Computed values

| Formula | Symmetry | Method | Result | observed |
|---|---|---|---|---|
| K3Ta3Si2O13 | #189 | r²SCAN | highest mode slope -2.5 cm-1/GPa; highest mode Gruneisen parameter -0.27; bulk modulus 116 GPa | - |
| LaAg2 | Imma | r²SCAN | highest mode slope 2.9 cm-1/GPa; highest mode Gruneisen parameter 1.10; least Gruneisen parameter of modes from 50 cm-1 0.1; bulk modulus 57 GPa | - |
| V3GeN | Cmcm | r²SCAN | highest mode slope 2.4 cm-1/GPa; highest mode Gruneisen parameter 0.74; bulk modulus 206 GPa | - |
| 211 MAX phase Cr2AlC | - | r²SCAN | highest mode slope 3.8 cm-1/GPa; highest mode Gruneisen parameter 0.94; least Gruneisen parameter of modes from 50 cm-1 0.94; bulk modulus 164 GPa | bulk modulus = 138 GPa (polycrystal, ultrasonic speeds of sound) |
| C16 Zr2Ni | - | r²SCAN | highest mode slope 5.3 cm-1/GPa; highest mode Gruneisen parameter 3.13; least Gruneisen parameter of modes from 50 cm-1 0.4; bulk modulus 121 GPa | bulk modulus = 119 GPa (CuAl2 type (C16), extrapolated to 0 K) |
| InMo3Te3 | #176 | r2SCAN+rVV10 | highest mode slope 0.3 cm-1/GPa; highest mode Gruneisen parameter 0.03; least Gruneisen parameter of modes from 50 cm-1 0.03; bulk modulus 35 GPa | - |
| luzonite-type In0.25Ga0.75As | - | r2SCAN+rVV10 | highest mode slope 4.9 cm-1/GPa; highest mode Gruneisen parameter 1.35; least Gruneisen parameter of modes from 50 cm-1 -1.5; bulk modulus 70 GPa | - |
| η-carbide-type Ti3Cu3O | - | r²SCAN | highest mode slope 5.2 cm-1/GPa; highest mode Gruneisen parameter 1.73; least Gruneisen parameter of modes from 50 cm-1 -0.09; bulk modulus 168 GPa | - |
| C11b TaNi2 | - | r²SCAN | highest mode slope 1.8 cm-1/GPa; highest mode Gruneisen parameter 1.61; least Gruneisen parameter of modes from 50 cm-1 1.61; bulk modulus 233 GPa | - |
| K2SnBr6 | P4/mnc | r2SCAN+rVV10 | highest mode slope 7.5 cm-1/GPa; highest mode Gruneisen parameter 0.59; least Gruneisen parameter of modes from 50 cm-1 0.2; bulk modulus 17 GPa | K2SnBr6 (phase not stated): bulk modulus = 12.5 GPa |
| TmRh3C | Pm-3m | r²SCAN | highest mode slope 7.3 cm-1/GPa; highest mode Gruneisen parameter 4.70; least Gruneisen parameter of modes from 50 cm-1 0.9; bulk modulus 221 GPa | - |
| CuFeO(PO4) | #62 | r2SCAN+U | highest mode slope 4.2 cm-1/GPa; highest mode Gruneisen parameter 0.55; least Gruneisen parameter of modes from 50 cm-1 -6.1; bulk modulus 146 GPa | - |